Tl3Pu2HfSe6 [C2/m, No. 12]
functional: r²SCAN+rVV10
average volume of thallium atoms by Bader partitioning: 30.5 Å3
average volume of plutonium atoms by Bader partitioning: 22.2 Å3
average volume of hafnium atoms by Bader partitioning: 13.9 Å3
average volume of selenium atoms by Bader partitioning: 31.7 Å3

ZnIn2TeS3 [P1, No. 1], hole transport
functional: HSE06+SOC
maximum S²σ/τ at room temperature: 8.8 ×10¹⁰ W/(m K² s)
maximum S²σ/τ at 600 K: 26 ×10¹⁰ W/(m K² s)
maximum S²σ/τ at 900 K: 41 ×10¹⁰ W/(m K² s)

K2LiAgCl4 [Imma, No. 74]
functional: DFT-r2SCAN
band gap E_g neglecting spin-orbit coupling (r2SCAN): 3.69 eV

CeAu2Al2 [P4/nmm, No. 129]
functional: DFT-r2SCAN
N(E_F): 0.55 per eV per atom

amorphous Sb39As22Te39
functional: r²SCAN with HSE06's shift
remark: a learned potential made the glass; this method failed a lab check: Tauc gap, between like materials
theoretical E_Tauc: 0.571 eV

NbAl12 [Im-3, No. 204]
functional: r²SCAN with the coupling to phonons
electronic heat capacity coefficient γ_el (r2SCAN functional): 30.30 mJ/(mol K²)

Nb2SeS [Pmm2], 4 + 4 superlattice
functional: SOGGA
ΔE_f: -0.90 eV atom⁻¹

Sc2Au2Bi [P4/mbm]
functional: DFT-r2SCAN
density of states at the Fermi energy including spin-orbit interaction: 0.59 per eV per atom

BiVO4 [Pbcn], electrons
functional: r²SCAN+SOC
maximum S²σ/τ at room temperature: 28 ×10¹⁰ W/(m K² s)
maximum S²σ/τ at 600 K: 44 ×10¹⁰ W/(m K² s)
maximum S²σ/τ at 900 K: 51 ×10¹⁰ W/(m K² s)

BaNi2Al3 [Cmcm]
functional: DFT-r2SCAN
ρ_calc: 5.16 g/cm3
ΔE vs. competing phases: 42 meV per atom
atomization energy per atom: 4.18 eV atom⁻¹
N(E_F): 0.45 per eV per atom

Ca2Bi2Se5 [P-3m1], Bi on Ca's site
functional: DFT-HSE06
remark: further charges may be stable
(+1/0) donor level above the valence band: 1.44 eV
(+1/0) donor level below the conduction band: 0.00 eV

Y2VO5 [C2/c, No. 15]
functional: r²SCAN+U
valence band edge splitting ΔE_v between spin channels: 2.52 eV
width of the fully spin-polarized energy window above the CBM: 0.69 eV

Sr4O(SeO3)Se2 [Pm, No. 6], oxygen vacancy defect, Wyckoff position 1a (0.88, 0, 0.59)
functional: DFT-HSE06
(+1/0) donor level above the valence band: 0.39 eV
(+1/0) donor level below the conduction band: 2.96 eV
(0/-2) transition level above the valence band: 2.18 eV
(0/-2) transition level below the conduction band: 1.17 eV
(-2/-4) transition level above the valence band: 2.29 eV
(-2/-4) transition level below the conduction band: 1.06 eV

hexagonal CdS (10-10) surface, terminated by CdS over CdS, from the bulk band edges
functional: DFT-HSE06
surface ionisation energy: 6.72 eV
expt.: CdS (P63mc): surface ionisation energy 7.26 eV (photoemission)

C7H8Se [P21], at 2 GPa
functional: DFT (LDA)
remark: doubtful: it relaxed to a cell whose proportions differ from the given one's by over 8%
cell volume per atom: 8.6 Å^3/atom

β-Ga2O3 [C2/m, No. 12], complex formed by a titanium atom occupying a gallium lattice site and an aluminum atom occupying a gallium lattice site
functional: DFT-r2SCAN
binding energy E_b (positive if bound) for (Al(Ga)-Ti(Ga))[+1] formed from Al(Ga)[0] + Ti(Ga)[+1]: 0.01 eV
binding energy E_b (positive if bound) for (Al(Ga)-Ti(Ga))[0] formed from Al(Ga)[0] + Ti(Ga)[0]: 0.03 eV

Au2PoS [Cm]
functional: r²SCAN+rVV10
average volume of gold atoms by Bader partitioning: 24.3 Å3
average volume of polonium atoms by Bader partitioning: 27.8 Å3
average volume of sulfur atoms by Bader partitioning: 21.3 Å3

C [Fd-3m], Pd on C's site
functional: r²SCAN with HSE06 band edges
FWHM at room temperature of the luminescence from electron capture by a centre of charge +1: 0.41 eV

Im-3m Na(110) on P63mc AlN(11-20)
functional: r²SCAN+rVV10
shortest interfacial contact distance: 2.33 Å
interfacial dipole: -0.507 eV

Sr4GeBr4 [C2/m]
functional: r²SCAN+rVV10
cell volume per atom: 35.5 Å^3/atom

CdHgZn2TeSe3 [Cm, No. 8]
functional: DFT-PBEsol
compression modulus: 54 GPa

HfNb3O6 [R-3, No. 148]
functional: DFT-r2SCAN
energy above hull (E_hull): 0.0 meV per atom
atomization energy per atom: 7.16 eV atom⁻¹
ρ_calc: 6.58 g/cm3
formation energy E_f calculated with spin–orbit coupling (SOC): -2.893 eV atom⁻¹

MgSn3 [P4/mmm]
functional: r²SCAN+SOC
density of electronic states g(E) within roughly 0.4 eV on either side of the Fermi level: 0.448 states/eV per atom

CrTi2(PO4)3 [C2/c, No. 15]
functional: r²SCAN+U
ΔE_f: -2.70 eV atom⁻¹